compound  space group  case  observed  method  volume [Å³ per atom]
SrPd₄Al₈  I4/mmm  -  -  r²SCAN  17
LiNiPO4  Cmcm  -  LiNiPO4 (Pnma): volume = 9.81 Å³/atom (diffraction)  r2SCAN+U  10
Ni₄H₃  I4/mmm  -  -  r²SCAN  7
TmAu₂  I4/mmm  -  volume = 19.69 Å³/atom (diffraction)  vdW-DF-cx  20
Sc₉Al₃O₂  P-3m1  -  -  PBEsol  18
Mg3Mn4O7  Immm  -  -  r2SCAN+U  10
CuTl₃P₂Te₂  P-4m2  -  -  PBEsol  29
GeSb2S2Te2  Imm2  -  -  PET-OMAD-S (machine-learned potential)  27
AlB2-type titanium diboride  P6/mmm  -  volume = 8.55 Å³/atom (diffraction)  revTPSS  8
B27 titanium monosilicide  -  -0.5% biaxial strain parallel to (001)  -  r²SCAN  15
Li6C3Br2  I4/mmm  -  -  HSE06  15
CuZn₃₇PtInTe₄₀  Pm  -  -  r2SCAN+rVV10  28
CsPdPaTe₃  P2₁/m  -  -  r2SCAN+rVV10  35
ScZr₂Sn₂  P4/mbm  -  -  r²SCAN  23
ZrTi₂Pt₉  P-3m1  -  -  EAM (force field)  16
ordered Na₀.₇₅Li₀.₂₅N₃  P422  -  -  r²SCAN  12
Y2Ir5B2  R-3m  -  -  r²SCAN  15
Na₂BaCd₂Sn₂  R-3m  -  -  r²SCAN  30
MnRh₄Zn₂Sn  P4/mmm  -  -  r²SCAN  14
RuAl₂  I4/mmm  uniaxial [001] strain of +0.5%  -  r²SCAN  14
Y₄In₃  R-3  -  -  r²SCAN  27
PdAl₂Se₄  I-42m  -  -  AM05  23
(NH₄)₂Pd(C₂O₄)₂·2H₂O  P2₁/c  -  volume = 9.69 Å³/atom (298 K, diffraction)  r2SCAN+rVV10  9
BaPd₂P₂  I4/mmm  -  -  r²SCAN  21